ordered In0.5Al0.5P (space group Pna21) was studied in DFT-HSE06, where its calculated min. direct gap equals 2.53 eV. In experiments on In0.5Al0.5P (alloy, F-43m), the smallest direct gap is 2.61 eV (film, 6e+17 carriers per cm³, p-type cladding layer in laser structure, photoreflectance).
KTiTaO5 (space group P21/m) was studied in r2SCAN+U, where its calculated min. direct gap equals 4.11 eV.
Within DFT-HSE06, Ge1 Li2 Pb1 S4 (space group I-42m) is found to have a calculated min. direct gap of 3.10 eV.
Be1 H3 Na1 (space group P21) was studied in DFT-HSE06, where its calculated min. direct gap equals 6.57 eV.
Br1 Cu1 Se3 (space group Pmna) was studied in DFT-HSE06, where its calculated min. direct gap equals 1.97 eV.
AgHgMo2F16 (space group P-1) was studied in r2SCAN+U, where its calculated min. direct gap equals 0.99 eV.
Within DFT-HSE06, Cu2 Ge2 Te3 (space group R-3m) is found to have a calculated min. direct gap of 1.15 eV.
Within DFT-HSE06, Hf1 O3 Rb2 (space group Cmcm) is found to have a calculated min. direct gap of 5.08 eV.
Within r2SCAN+rVV10, K2CaFeO4 (space group I-4) is found to have a calculated min. direct gap of 1.70 eV.
Within DFT-HSE06, SrPb(CO3)2 (space group R3m) is found to have a calculated min. direct gap of 4.99 eV and a calculated band gap including spin-orbit coupling of 4.59 eV.
Within DFT-HSE06, mercuric bromoiodide (space group Cm) is found to have a calculated min. direct gap of 3.02 eV. When HgIBr (alloy, Cmc21) is measured, the band gap is 2.7 eV (approximate absorption edge from UV-vis diffuse reflectance).
Cu1 I6 In1 Rb2 (space group I4) was studied in DFT-HSE06, where its calculated min. direct gap equals 0.85 eV.
Within DFT-HSE06, Li1 S7 Si1 Y3 (space group P63) is found to have a calculated min. direct gap of 3.23 eV.
As2 Mn2 Zn1 (space group P2/m) was studied in DFT-HSE06, where its calculated min. direct gap equals 0.99 eV.
Br1 I2 In3 (space group Cmcm) was studied in DFT-HSE06, where its calculated min. direct gap equals 1.34 eV.
NaFeIr2O8 (space group P2/c) was studied in r2SCAN+U, where its calculated min. direct gap equals 0.36 eV.
CsPbSb (space group Imm2) was studied in DFT-HSE06, where its calculated min. direct gap equals 1.09 eV.
dirubidium peroxide (space group Immm) was studied in DFT-HSE06, where its calculated min. direct gap equals 3.47 eV.
Within DFT-HSE06, Cd2 I1 P2 Sb1 (space group C2/c) is found to have a calculated min. direct gap of 2.31 eV.
Within DFT-HSE06, Li3 Mn1 P1 S1 (space group P4/nmm) is found to have a calculated min. direct gap of 2.22 eV.
GeSiCl4 (space group Amm2) was studied in DFT-HSE06, where its calculated min. direct gap equals 2.87 eV.
Within DFT-HSE06, As4 Be4 Li1 Rb3 (space group P-3m1) is found to have a calculated min. direct gap of 1.63 eV.
Fe1 O1 S4 Sr4 (space group R-3m) was studied in DFT-r2SCAN, where its calculated min. direct gap equals 0.28 eV.
kyawthuite (BiSbO4) (space group C2/c) was studied in DFT-HSE06, where its calculated min. direct gap equals 4.57 eV.
lithium thioantimonate(III) (space group R3c) was studied in DFT-HSE06, where its calculated min. direct gap equals 3.38 eV.
Within DFT-HSE06, Cs1 Li1 Te1 (space group P-6m2) is found to have a calculated min. direct gap of 2.75 eV and a mass density of 3.94 g/cm^3.
Na1 S4 Ta1 W1 (space group Pmma) was studied in DFT-r2SCAN, where its calculated min. direct gap equals 1.58 eV.
beryllium polyphosphate (space group C2/m) was studied in DFT-HSE06, where its calculated min. direct gap equals 8.18 eV.
Within r2SCAN+rVV10, Au1 Cs2 F1 (space group Cmcm) is found to have a calculated min. direct gap of 2.48 eV.
Within DFT-r2SCAN, Al1 Cr1 Cu1 Si1 (space group P4/nmm) is found to have a calculated min. direct gap of 0.46 eV.
Al1 Cu1 S1 Se1 (space group Pmc21) was studied in DFT-HSE06, where its calculated min. direct gap equals 2.33 eV.
Within DFT-r2SCAN, Al3 C4 Ho1 Si1 (space group P3m1) (remark: 4f levels left out) is found to have a calculated min. direct gap of 1.69 eV.